At the phonons at Γ and the response to a field (r2SCAN+rVV10) level, rhombohedral SnHfO3 (space group R-3, No. 148) shows a static relative permittivity supplied to AMSET of 14.1 and an effective polar phonon energy of 69 meV. According to r2SCAN with HSE06 band edges, silicon on the scandium site (Si_Sc) in monoclinic Sc2BaSi3O10 (space group P21/m, No. 11) (at the chemical potential limit most favorable to the defect) (remark: further charges may be stable) has a defect formation energy E^f for a mid-gap Fermi level of 1.90 eV. According to r2SCAN+U+rVV10 and HSE06, monoclinic CoO2F2 (space group P2/c, No. 13) has a highest longitudinal-optic (LO) polar mode frequency of 1586 1/cm. According to HSE06, K4AgMg3F12 (space group Im-3m) has a calculated E_g of 2.5 eV. According to r2SCAN+rVV10, FrLiCu2Cl4 (space group I222) has a calculated E_g of 2.7 eV. At the r2SCAN level, rhombohedral Al4Si4C7 (space group R-3m, No. 166) shows a net magnetization of 0.0 Bohr magnetons per atom. According to r2SCAN, cubic RuNdBa2O6 (space group Fm-3m, No. 225) (remark: 4f levels left out) has a calculated smallest direct gap of 1.18 eV. At the HSE06 level, triclinic Ga3AlCaO7 (space group P1, No. 1) (+2% [010] uniaxial strain, lateral dimensions fixed) (remark: without LO-TO splitting) shows a top zone-centre optical mode of 864 1/cm. At the r2SCAN+U level, NbVO4 (space group C2) shows a net magnetization of 0.3 Bohr magnetons per atom. According to r2SCAN, ScHf3 (space group P63/mmc) has a mean atomic volume of 23 Å3/atom. At the r2SCAN level, α-MnAs shows a mean atomic volume of 17 Å3/atom. Experimentally, MnAs (Pnma) has a volume of 16.73 Å³/atom (diffraction). At the r2SCAN level, tetragonal CuNi4Y2Ge3 (space group P-4m2, No. 115) shows a worst-axis ρ_0λ of 16.8 ×10⁻¹⁶ Ω m². At the r2SCAN+rVV10 level, trigonal SnYTlBr6 (space group P-31c, No. 163) shows an energy separation between the two highest valence bands of 0.25 eV. According to r2SCAN, La3Zn2Ge4 (space group C2/m) has a DOS at E_F of 0.33 per eV per atom. At the revPBE+D3 level, monoclinic VLaI5O16 (space group P21/c, No. 14) shows a calculated E_g of 0.9 eV. According to r2SCAN+rVV10 with HSE06 band edges, Fd-3m ZrW2(100) on P4/nmm NaMgAs(001) (remark: this method failed a lab check: a barrier's change between two metals on one substrate) has a φ_Bn of 0.13 eV and a φ_Bp of 1.63 eV. According to HISS, orthorhombic PdPtNi4Mn2 (space group Pmmm, No. 47) (+1.5% biaxial strain parallel to (001)) has an electronic density of states near the Fermi level (within about 0.2 eV) of 0.213 states/eV per atom, a spin polarisation near the Fermi level of -25.34 % and a largest on-site spin moment of 4.456 Bohr magnetons. At the PBEsol+DMFT level, tetragonal In2CuNb (space group P4/mmm, No. 123) shows a maximum long-time d-shell magnetic moment in the paramagnetic phase of 0.093 Bohr magnetons, a largest instantaneous d-shell magnetic moment of 1.755 Bohr magnetons and a ratio of the quasiparticle effective mass to the band mass of 1.105. According to r2SCAN, hexagonal Cu3Mn2Sb4 (space group P63/mmc, No. 194) has a net spin magnetic moment including spin–orbit interaction of 6.18 μB per formula unit. According to HSE06 + SOC, holes in monoclinic AsPO5 (space group C2/c, No. 15) has an absolute Seebeck coefficient S(T = 600 K) at doping level N = 1e+18 cm⁻³ of 805 uV/K, an absolute Seebeck coefficient S(T = 600 K) at doping level N = 1e+19 cm⁻³ of 607 uV/K, an absolute Seebeck coefficient S(T = 600 K) at doping level N = 1e+20 cm⁻³ of 410 uV/K and an absolute Seebeck coefficient S(T = 600 K) at doping level N = 1e+21 cm⁻³ of 223 uV/K. At the r2SCAN+rVV10 level, a (331) slab of cubic FeTiSb (space group F-43m, No. 216) shows a surface energy γ of 1.9 J m⁻². According to r2SCAN + SOC, holes in monoclinic V2ZnBaO7 (space group P21/c, No. 14) (remark: The holes are so heavy that they may hop rather than move in bands, which the calculation assumes) has an absolute Seebeck coefficient S(T = 300 K) at doping level N = 1e+18 cm⁻³ of 698 uV/K, an absolute Seebeck coefficient S(T = 300 K) at doping level N = 1e+19 cm⁻³ of 500 uV/K, an absolute Seebeck coefficient S(T = 300 K) at doping level N = 1e+20 cm⁻³ of 302 uV/K and an absolute Seebeck coefficient S(T = 300 K) at doping level N = 1e+21 cm⁻³ of 104 uV/K. According to HSE06, trigonal NiN8H12O6 (space group P-3c1, No. 165) has an electronic dielectric constant of 2.66, an index of refraction of 1.63, a n_max − n_min of 0.104, a normal-incidence reflectivity from ε_∞ of 0.058 and an electronic polarisability of 17.6 Å³ per formula unit. According to r2SCAN, a (100) slab of cubic Bi12YO20 (space group I23, No. 197) (outermost layer 2 O, subsurface 2 Bi) has an electron work function of 5.1 eV.